Calculations on Cs$_2$PtP$_2$ (Cmcm) (temperature: 300) with r²SCAN yield a r2SCAN Boltzmann-transport lattice thermal conductivity κ$_l$ along the best-conducting direction at 300 K of 0.86 W m-1 K-1, a lattice contribution to the thermal conductivity along the least conducting axis at 300 K, calculated by solving the BTE with the r²SCAN functional of 0.40 W m-1 K-1, a lattice thermal conductivity anisotropy ratio κ$_{max}$/κ$_{min}$ at 300 K (BTE, r2SCAN) of 2.17, an isotopically pure average lattice thermal conductivity at 300 K (r2SCAN, BTE) of 0.60 W m-1 K-1, a mean fractional phonon linewidth at T = 300 K from r²SCAN Boltzmann transport calculations of 4.8 % and a fraction of the phonon thermal conductivity carried by interband tunneling at 300 K (r2SCAN BTE) of 15 %.
With PET-OMat-S (machine-learned potential), we obtain for NbMoCN (P3m1) a formation energy per atom of -0.40 eV atom⁻¹.
Calculations on ThS$_2$I$_2$ (C2/m) with r²SCAN+rVV10 yield a net magnetization of 0.00 Bohr magnetons per atom.
Calculations on Al2S3 (Cc) (-4.5% biaxial strain in the (001) plane) with MACE-MPA-0+D3(BJ) (machine-learned potential) yield a strain energy per atom of 32.58 meV atom⁻¹ and an avg. in-plane stress (+ = tension) of -6.007 GPa.
With r²SCAN, we obtain for EuPtSi (P2$_1$3) a formation energy per atom of -1.14 eV atom⁻¹.
With HSE06, we obtain for NaMgP (P4/nmm) a net magnetization of 0.00 Bohr magnetons per atom.
With r²SCAN, we obtain for Sc$_3$Pt$_4$Sn$_2$ (P-62m) a formation energy per atom of -0.93 eV atom⁻¹.
Calculations on Hf(CN$_2$)$_2$ (C2/m) with r²SCAN+D4 yield a net magnetization of 0.00 Bohr magnetons per atom.
Calculations on cupromolybdite (Cu$_3$Mo$_2$O$_9$) with r²SCAN yield a net magnetization of 0.00 Bohr magnetons per atom.
When GaO(OH) (α, orthorhombic, Pnma) is measured, the optical gap is 5.27 eV (direct allowed, sol-gel film on quartz annealed at 300 C, UV-VIS absorption). With DD-r²SCANH with spin-orbit coupling, we obtain for β-GaO(OH) a calculated energy gap of 6.31 eV.
With optB86b-vdW, we obtain for Ca$_3$Cu$_2$O$_4$Br$_2$ (I4/mmm) a crystal density of 4.50 g cm⁻³, an energy relative to competing phases of -2 meV atom⁻¹ and a DOS at E$_F$ of 0.14 per eV per atom.
Calculations on ScInN2 (R-3m) with RPBE yield a min. optical phonon freq. at Γ (imag. as negative) of 118.9 cm^-1.
In experiments on MgZnO2 (alloy, P63mc), the band gap is 4.5 eV (film). With PBE0@PBE, we obtain for MgZnO2 (P-4m2) (+2% biaxial strain in the (100) plane, other dimensions held) a calculated energy gap of 4.28 eV.
With r²SCAN+rVV10, we obtain for Tl$_3$NbSe$_4$ (I-43m) a net magnetization of 0.00 Bohr magnetons per atom.
With derived from a Pourbaix diagram (r²SCAN+U, with tabulated energies of ions and oxides), we obtain for TaCoO₄ (C2/m) a maximum Pourbaix decomposition energy per Co atom at pH 0 from 1.23 to 1.8 V of 0.97 eV.
With r²SCAN+U, we obtain for Na$_2$MnBr$_4$ (Cmmm) a crystal density of 3.47 g cm⁻³ and an energy relative to competing phases of 3 meV atom⁻¹.